Simulation summary

We ran r²SCAN+U on MoSrLiF6 (P312, no. 149) and found that its conduction-band effective mass is 0.60 m₀.
We ran r²SCAN+rVV10 on the Cr(100)/1L PtSe2 junction (remark: the sheet didn't stay whole) and found that its unrelaxed separation energy per unit area is 5.99 J/m², its monolayer–substrate separation is 1.67 Å, its contact work function is 4.17 eV and its vacuum level change (sheet-covered minus bare surface) is 1.35 eV.
We ran HSE06 + SOC on electrons in NaZn2(HPO4)(PO4) (P-1) and found that its max. power factor/τ (T = 300 K) is 3.0 ×10¹⁰ W/(m K² s), its max. power factor/τ (T = 600 K) is 8.3 ×10¹⁰ W/(m K² s) and its max. power factor/τ (T = 900 K) is 15 ×10¹⁰ W/(m K² s).
In experiments on SnPd2Er (Fm-3m), the volume is 18.73 Å³/atom (diffraction). When Heusler SnPd2Er is calculated with DFT-r2SCAN, the cell volume per atom is 18.8 A^3/atom.
We ran r²SCAN+rVV10 on SnCs2TeSe2 (C2/m, no. 12) and found that its degree of elongation of the equilibrium particle shape is 1.3, its flatness of the Wulff construction is 1.17, its fraction of the Wulff shape covered by the predominant {hkl} family is 32 %, its weighted surface energy γ̄ (Wulff shape) is 0.20 J/m², its formation energy of a 5 nm nanoparticle is -0.952 eV atom⁻¹ and its Wulff shape sphericity Ψ is 0.89.
When IrNiTi4 (P4/mmm, no. 123) is calculated with DFT-r2SCAN, the ωp is 3.93 eV, the vF,rms is 3.92 ×10⁵ m/s, the product of resistivity and mean free path is 12.8 ×10⁻¹⁶ Ω m², the plasma frequency along the direction where it is lowest is 2.72 eV, the maximum plasma frequency is 4.41 eV and the ρ0λ along the best axis is 10.3 ×10⁻¹⁶ Ω m².
When Mn2Zn4K2Si4O15 (Imm2, no. 44) is calculated with r²SCAN+U and HSE06, the total (electronic + ionic) dielectric constant is 6.8.
We ran r²SCAN+rVV10 on AuBa2S3 (Immm, no. 71) (remark: metallic, and in good metals electrons carry most of the heat) and found that its bulk-to-shear modulus ratio is 1.97, its longitudinal sound velocity is 3.90 km/s, its shear wave velocity is 2.14 km/s, its average sound velocity is 2.39 km/s, its Debye temperature (ΘD) is 235 K and its minimum lattice contribution to the thermal conductivity is 0.50 W m⁻¹ K⁻¹.
When Cu2PtSc2 (I4/mmm, no. 139) (-2.4% uniaxial deformation along [110], cell otherwise fixed) is calculated with vdW-DF-C09, the DOS within ~0.2 eV of EF is 0.383 states/eV per atom.
We ran r²SCAN + SOC on TbTlS2 (R-3m, no. 166) and found that its intrinsic Seebeck coefficient at 900 K is 446 μV K⁻¹.
We ran DFT-r2SCAN on CuIr2Y4 (R-3m, no. 166) and found that its N(EF) including spin-orbit coupling is 0.64 per eV per atom and its cohesive energy per atom with spin-orbit coupling (SOC) is 5.38 eV atom⁻¹.
When PdAs2F12 (P-1, no. 2) is calculated with r²SCAN + SOC (remark: The undoped crystal's own electrons and holes change the coefficient by 10 μV/K or more up to 10¹⁹ per cm³ at 600 K and up to 10²⁰ at 900 K, and the second set's often at heavier doping and lower temperature too. Those values, of which some even have their sign reversed, hang on the gap, and on giving electrons and holes the same relaxation time. r2SCAN usually makes a gap too narrow. HSE06 gives these bands a gap of 2.97 eV; The holes are so heavy that they may hop rather than move in bands, which the calculation assumes), the intrinsic electron or hole concentration at 600 K is 2.9e+17 per cm³ and the intrinsic electron or hole concentration at 900 K is 8.5e+18 per cm³.